DFT results

## CaMnGe (P4/nmm)
PBE results
density: 4.43 g/cm³
energy above competing phases: 37 meV/atom
cohesive energy: 3.59 eV/atom
states at Fermi level: 0.17 per eV per atom

## Cs₆SrS₄ (P6₃mc)
r2SCAN results
density: 3.66 g/cm³
cohesive energy: 3.05 eV/atom

## Ca2TiGeO6 (R-3)
PBEsol results
density: 4.59 g/cm³

## CuAlGeSiAs₄ (I4̄)
r2SCAN results
density: 4.72 g/cm³
energy above competing phases: 4 meV/atom
cohesive energy: 3.66 eV/atom

## MgV₂Mo (Fm3̄m)
r2SCAN results
density: 5.92 g/cm³
cohesive energy: 4.01 eV/atom
states at Fermi level: 0.10 per eV per atom

## LiMn₂Ge (Fm3̄m)
r2SCAN results
density: 5.63 g/cm³
cohesive energy: 3.15 eV/atom
states at Fermi level: 0.316 per eV per atom

## MgPdGa (Pnma)
r2SCAN results
density: 6.73 g/cm³
energy above competing phases: -10 meV/atom
cohesive energy: 3.48 eV/atom
states at Fermi level: 0.29 per eV per atom

## LaRuSi₃ (I4mm)
PBEsol results
density: 6.082 g/cm³
mean distance to the nearest neighbour: 2.503 Å
lattice constant a: 4.225 Å
lattice constant c: 9.919 Å
mean distance from the Ru site to its 5 nearest neighbours: 2.358 Å
experimental value: a = 4.26, c = 9.938 Å (tetragonal BaNiSn3 type, powder X-ray diffraction)

## WOI₃ (P4₂/mnm)
r2SCAN+U+rVV10 results
density: 6.33 g/cm³
energy above competing phases: 17 meV/atom

## KPt2 (Fd-3m)
PBE results
density: 11.89 g/cm³
cohesive energy: 4.17 eV/atom
states at Fermi level: 0.41 per eV per atom

## LuCr₂Ga (Fm3̄m)
r2SCAN+rVV10 results
density: 8.46 g/cm³
energy above competing phases: 138 meV/atom
cohesive energy: 3.99 eV/atom

## wurtzite GaSb (P6₃mc), hexagonal wurtzite as starting point
PBEsol results
density: 5.573 g/cm³
mean distance to the nearest neighbour: 2.643 Å
lattice constant a: 4.308 Å
lattice constant c: 7.099 Å
shortest distance from Ga to another atom: 2.643 Å
experimental value: GaSb (cubic, F-43m): density 5.61 g/cm³

## AcPaO₄ (C2/c)
r2SCAN results
density: 9.42 g/cm³
cohesive energy: 7.44 eV/atom

## Fe₂CoB (Pnma)
PBE results
density: 7.79 g/cm³
energy above competing phases: 51 meV/atom
cohesive energy: 5.47 eV/atom
states at Fermi level: 0.93 per eV per atom

## cubic perovskite LiBaH₃
r2SCAN results
density: 3.83 g/cm³
energy above competing phases: -58 meV/atom
cohesive energy: 2.75 eV/atom
experimental value: density 3.756 g/cm³ (perovskite, X-ray powder diffraction)

## LiCoSi (P4/nmm)
r2SCAN results
density: 3.71 g/cm³
cohesive energy: 3.96 eV/atom
states at Fermi level: 0.25 per eV per atom